r2SCAN+rVV10 predicts that orthorhombic Cu1 Ga1 S4 Sn1 [Imma] has a magnetic moment of 0.00 μB/atom. rVV10 predicts that beta-caesium sulphate has a V/N of 20.0 A^3/atom. In experiments on Cs2SO4 (Pnma), the volume is 20.13 Å³/atom (diffraction). r2SCAN+rVV10 shifted to the HSE06 gap predicts that tetragonal Cl2 F2 Hg1 Tl2 [I4/mmm] has a n_⊥c (λ = 589 nm) of 2.01 and a c-axis refractive index at 589 nm of 2.19. r2SCAN+U gives MnGaAlO4 [Cmcm] (at 300 K) a median group velocity of heat-carrying phonons along the direction of lowest thermal conductivity of 2.5 km s⁻¹ and a median lifetime of the phonons responsible for heat conduction along the hardest heat-flow direction of 12 ps. r²SCAN gives tetragonal Ba2 O5 Ru1 [P4/mmm] a max. atomic-sphere spin moment m_s of 0.91 μ_B. r²SCAN predicts that Sr2AgBiO6 [P21/c] has an Ag a-axis RMS displacement at 298 K of 0.072 angstrom, an rms vibrational amplitude of Ag in the b direction at 298 K of 0.062 angstrom, a √⟨u_c²⟩ of Ag at 298 K of 0.088 angstrom, a Sr a-axis RMS displacement at 298 K of 0.092 angstrom, an rms vibrational amplitude of Sr in the b direction at 298 K of 0.094 angstrom and a √⟨u_c²⟩ of Sr at 298 K of 0.102 angstrom. r2SCAN+rVV10 gives MgCu2(100) on t-ZrO2(100), lattice match 3 (remark: this method failed a lab check: work of separation) a work of separation of 1.41 J/m^2. r²SCAN predicts that tetragonal Pt1 Si1 Sn2 Sr1 [I4mm] has a lightness (L*) of 77, a colour parameter a* of 1, a CIELAB b* (+ yellow, − blue) of -5 and a CIE 1976 a,b chroma of 5. r²SCAN gives La2MnNiGe4 [Amm2] a V/N of 20.4 A^3/atom. r2SCAN + spin-orbit coupling predicts that La12Co6Ni [Im-3] has a magnetocrystalline anisotropy constant of 0.058 MJ/m³ and a magnetic anisotropy ΔE of 0.031 meV per magnetic atom. HSE06 predicts that Cr4AsP [P4/mmm] (1 + 1 superlattice) (remark: not the ground state; doubtful: it includes the strain energy of another functional's geometry) has a ΔH_f of 0.14 eV per atom. r²SCAN predicts that rhombohedral K2Pb(OH)6 (potassium hexahydroxyplumbate) [R-3] (at 300 K) has a cubic-to-harmonic force ratio in percent at classical thermal displacements of 22. PBEsol predicts that trigonal Ni12 Si7 Zr2 [P-3] (-2.4% biaxial strain in the (11-20) plane) has an electronic DOS in a window of about ±0.4 eV centered on the Fermi energy of 0.504 states/eV per atom, an energy relative to the unstrained structure of 13.13 meV per atom and a ⟨σ_∥⟩ (tension positive) of -7.372 GPa. HSE06 + spin-orbit coupling gives p-type transport in α-calcium digermanide a Seebeck coefficient at 300 K and a carrier concentration of 1e+18 cm⁻³ of -33 uV/K, a Seebeck coefficient at 300 K and a carrier concentration of 1e+19 cm⁻³ of -33 uV/K and a Seebeck coefficient at 300 K and a carrier concentration of 1e+20 cm⁻³ of -28 uV/K. r²SCAN gives the (001) surface of monoclinic ordered Ba0.5Sr0.5O2 [C2/m] (SrO2-terminated, with O beneath, from the bulk band edges) a surface electron affinity (EA) of 0.14 eV. r²SCAN predicts that rhombohedral Bi1 Na1 O6 Sr3 [R-3c] has a √⟨u_c²⟩ of Na at 298 K of 0.080 angstrom, a root-mean-square displacement of sodium perpendicular to the c axis at 298 K of 0.118 angstrom, a √⟨u_c²⟩ of Sr at 298 K of 0.080 angstrom, a root-mean-square displacement of strontium perpendicular to the c axis at 298 K of 0.083 angstrom, a √⟨u_c²⟩ of Bi at 298 K of 0.060 angstrom and a root-mean-square displacement of bismuth perpendicular to the c axis at 298 K of 0.061 angstrom.